{"compound": "K1 P5", "space_group": "Imm2, #44", "method": "HSE", "calculated smallest direct gap [eV]": 2.15}
{"compound": "Br2 Co1", "space_group": "I-42d, #122", "method": "r²SCAN", "volume per atom [Å³ per atom]": 30.0}
{"compound": "Au1 Mn1 Pd1", "space_group": "Cmmm, #65", "method": "r²SCAN", "maximum local magnetic moment [μ_B]": 4.20, "saturation magnetic polarisation Js [T]": 0.00, "modulus of the electron spin polarization P(EF) [%]": 0.0, "magnetic energy difference ΔE = E_other − EFM (lowest-energy other order) [meV per magnetic atom]": -96}
{"compound": "NaTa(BO3)2", "space_group": "R-3", "method": "HSE", "ΔHf [eV atom⁻¹]": -2.63}
{"compound": "delta′-NbN", "space_group": "P63/mmc, #194", "system": "(0001) in-plane biaxial strain of -1%", "method": "GGA-PBEsol", "lowest zone-center optical phonon frequency (negative if imaginary) [cm-1]": 185.2, "phonon-limited basal-plane resistivity at room temperature [uOhm cm]": 15.78, "phonon contribution to the c-axis resistivity at room temperature [uOhm cm]": 12.93, "electron-phonon coupling strength λ": 0.177, "electron mean free path at room temperature [nm]": 16.31, "experiment": "unstrained NbN (Fm-3m): electron–phonon coupling constant 0.906 (by McMillan's formula); unstrained NbN (cubic, Fm-3m): resistivity 58 μΩ cm; unstrained NbN (phase not stated): resistivity 60 μΩ cm (300 K, nitrided powder)"}
{"compound": "CaIn5Sn2", "space_group": "P4/mmm", "method": "isotropic Eliashberg theory in PBEsol", "superconducting Tc within the isotropic approximation to Eliashberg theory [K]": 4.8}
{"compound": "Al1 Zr1", "space_group": "P4/mmm, #123", "method": "GGA-PBE", "remark": "doubtful: the cell and its end members may not have kept one structure", "enthalpy of mixing ΔH_mix with respect to pure Fm-3m zirconium and Fm-3m aluminum [meV per atom]": -469.7}
{"compound": "Hg1 K2 Sn1 Te4", "space_group": "I-42m, #121", "method": "HSE", "calculated smallest direct gap [eV]": 1.47}